Simulation summary

## ordered ZnSiAs0.5P1.5 (Pc)
r²SCANh results
volume: 20 A^3/atom

## lutetium stannate (Lu2Sn2O7) (Fd-3m)
r²SCAN results
volume: 12 A^3/atom

## B1 cadmium oxide, +1.5% biaxial strain in the (111) plane
SevenNet-0 (machine-learned potential) results
volume: 14 A^3/atom
measured: unstrained CdO (Fm-3m): volume 12.94 Å³/atom (diffraction)

## Pb2(BO3)Br (P321)
r²SCAN+rVV10 results
volume: 20 A^3/atom